DFT results

CaNbF6 in #12; r2SCAN meta-GGA; saturation magnetic polarisation Js 0.077 T
NaAuF6 in #148; r2SCAN meta-GGA; ΔE_hull 0.0 meV/atom; energy of cohesion 2.85 eV/atom; ρ 4.86 g/cm3; ΔEf with SOC -1.664 eV/atom
Sr4Mo3O10 in #71; r2SCAN+U; nearest-neighbour bond length d(Mo–O) 1.95 angstrom; nearest-neighbour bond length d(Sr–O) 2.42 angstrom
YScGe2 in #26; rMS-RPBEl; calculated band gap 0.00 eV
MgZnS2 in I-42d, at 600 K; r2SCAN meta-GGA; median phonon mean free path for heat conduction 92 nm; median speed of heat-carrying phonons 3.0 km s⁻¹; median relaxation time of heat-carrying phonons 24 ps
LaIr3B2 in #191; r2SCAN meta-GGA; ε2 at 0.5 eV excluding the intraband (Drude) term 27; ε2 at 0.75 eV excluding the intraband (Drude) term 32; ε2 at 1 eV excluding the intraband (Drude) term 19; ε2 at 1.25 eV excluding the intraband (Drude) term 17; ε2 at 1.5 eV excluding the intraband (Drude) term 19; ε2 at 2 eV excluding the intraband (Drude) term 24
lithium niobate-type magnesium metagermanate; r2SCANh; volume 9.3 A^3/atom [measured: MgGeO3 (C2/c): volume = 10.88 Å³/atom (293 K, diffraction)]
TiNbMoSi in P4mm; HSE06 hybrid DFT; elastic modulus C13 125.2 GPa; elastic modulus C33 367.2 GPa; elastic modulus C44 97.92 GPa; Poisson's ratio (Hill) 0.300; polycrystalline longitudinal elastic wave velocity vl 6.701 km s⁻¹; transverse acoustic velocity vT in polycrystalline form 3.582 km s⁻¹
TiNiRhAl in #216; r2SCAN meta-GGA; Ti 3d PDOS per atom integrated over occupied states 2.8; mean energy of the filled titanium 3d states measured from the valence band edge -2.65 eV; Ni 3d PDOS per atom integrated over occupied states 8.8; mean energy of the filled nickel 3d states measured from the valence band edge -2.57 eV; Rh 4d PDOS per atom integrated over occupied states 8.4; mean energy of the filled rhodium 4d states measured from the valence band edge -3.49 eV
Ti2RhAu in #123; r2SCAN meta-GGA; Ti spin moment magnitude (with SOC) 0.59 μB
Ta6Si5 in #72; r2SCAN meta-GGA; Ta 5d PDOS at EF (states/eV/Ta atom) 0.66; Si 3p PDOS at EF (states/eV/Si atom) 0.099
CaY2Au2AgIn3 in #46; PET-MAD-S 1.6 (machine-learned potential); arithmetic mean of the Voigt and Reuss shear moduli 29.67 GPa; E_Hill 77.61 GPa; highest Γ-point phonon frequency of the simulation cell 187.7 cm^-1; ΔE vs. Amm2 order -5.454 meV/atom; Poisson's ratio (Hill) 0.308; polycrystalline longitudinal elastic wave velocity vl 3.547 km s⁻¹